Calculated properties

Crystal & Space group & Method & ΔH$_{f}$ [eV atom⁻¹] & experiment \\
\hline
RbSn2Cl5 & I4/mcm & r2SCAN+rVV10 & -1.5 & - \\
rutile CrO2 & P42/mnm & r2SCAN+U & -2.1 & formation enthalpy -143 kcal/mol \\
NbReO6 & P-1 & r2SCAN+rVV10 & -2.2 & - \\
CaNi(CN)2 & R3m & r2SCAN+rVV10 & -0.2 & - \\
HfMoTi2N4 & P4mm & SevenNet-0 (machine-learned potential) & -1.4 & - \\
hexagonal CsNbSe$_{2}$ & P6$_{3}$/mmc, hexagonal & r2SCAN meta-GGA & -1.1 & - \\
hexagonal Li & P6/mmm, hexagonal & DFT (PBE) & 0.0 & - \\
PbFCl-type CaHCl & P4/nmm & r2SCAN meta-GGA & -1.7 & formation enthalpy -504.2 kJ/mol (at 298 K) \\